- C4Mn3O12Pb in R32: r2SCAN+U net spin moment 0.00 μB/atom
- CdCrPt2 in P4/mmm: TASK net spin moment 0.00 μB/atom
- N16Zr15 in Im-3m: r²SCAN net spin moment 0.00 μB/atom
- La5Mn3N8 in Cmcm: r²SCAN net spin moment 0.00 μB/atom
- AuSiY in P63mc: GGA-PBEsol net spin moment 0.00 μB/atom
- Rb4Sc3PaSe8 in R-3m: r2SCAN+rVV10 net spin moment 0.11 μB/atom
- Al4CuNa2PtSi2 in I4/mmm: r²SCAN net spin moment 0.00 μB/atom
- K2LaPaSe4 in P2/m: r2SCAN+rVV10 net spin moment 0.25 μB/atom
- Heusler Co2SnTi in Fm-3m: GGA-PBEsol net spin moment 0.50 μB/atom; vs measured: saturation moment per atom 0.49 μB
- BrO4Pr3 in Cmcm: r2SCAN+rVV10 (remark: 4f moments left out) net spin moment 0.00 μB/atom
- Co2NbRu in P4/mmm, using the VRuCo2 cell parameters: GGA-PBEsol net spin moment 0.00 μB/atom
- GdP2Se6Tl in P21: r2SCAN+rVV10 net spin moment 0.70 μB/atom
- CoCu4Ni2Pt in I4mm: HISS net spin moment 0.53 μB/atom
- Cl8CoCsFe2 in P-1: r2SCAN+U+rVV10 net spin moment 0.50 μB/atom
- V6CrPt in Amm2: r²SCAN net spin moment 0.03 μB/atom
- LaMnSi2 in Cmcm: r²SCAN (remark: doubtful: the cell isn't fully relaxed) net spin moment 0.79 μB/atom; vs measured: saturation moment per atom 0.45 μB (powder, 4.2 K, magnetisation extrapolated to infinite field)
- GeSi7 in P-43m: HSE06 net spin moment 0.00 μB/atom
- CaTi2O4-type Fe3O4: optPBE-vdW (remark: not the ground state) net spin moment 1.61 μB/atom; vs measured: Fe3O4 (Fd-3m): saturation moment per atom 0.571 μB (0 K)
- Au3Se2Tl in P-3m1: r2SCAN+rVV10 net spin moment 0.00 μB/atom
- luzonite-type As4GaIn3 in P-43m: HSE06 net spin moment 0.00 μB/atom
- α-O2Pt in P-3m1: r²SCAN net spin moment 0.00 μB/atom
- Bi15Cl15O16Te2 in P4mm: HSE06+D3 net spin moment 0.00 μB/atom
- As3Cd4Cs in P4/mmm: HSE06 net spin moment 0.00 μB/atom
- GaInTiY in F-43m: GGA-PBEsol (remark: not the ground state) net spin moment 0.25 μB/atom
- CaSc2FeS6 in R-3: AM05+U+SOC net spin moment 0.45 μB/atom
- Ga2GdIr2 in I4/mmm: LDA net spin moment 1.41 μB/atom
- Cd2F7Pm in I4/m: r2SCAN+rVV10 (remark: 4f moments left out) net spin moment 0.00 μB/atom
- Fe2WZn in P4/mmm: PBEsol+SOC net spin moment 0.63 μB/atom
- AuC12F23 in P1: rev-vdW-DF2 net spin moment 0.00 μB/atom
- AgIn5Pt4 in P3m1: r²SCAN net spin moment 0.00 μB/atom
- Cu4NiSe4 in I-42m: r²SCAN net spin moment 0.00 μB/atom
- HfMn2Ni9 in P4/mmm: r²SCAN net spin moment 0.94 μB/atom